Simulation summary

| crystal | symmetry | case | method | theoretical band gap [eV] | measured |
|---|---|---|---|---|---|
| fluorite CdF₂ | Fm3̄m | under uniaxial strain of -3% in the [001] direction | HSE06@PBE | 5.14 | unstrained CdF2 (Fm-3m): band gap 8.0 eV (approximate value) |
| FeSi-type RuSi | P2₁3 | - | GGA-PBEsol | 0.23 | band gap 0.31 eV (activated resistivity) |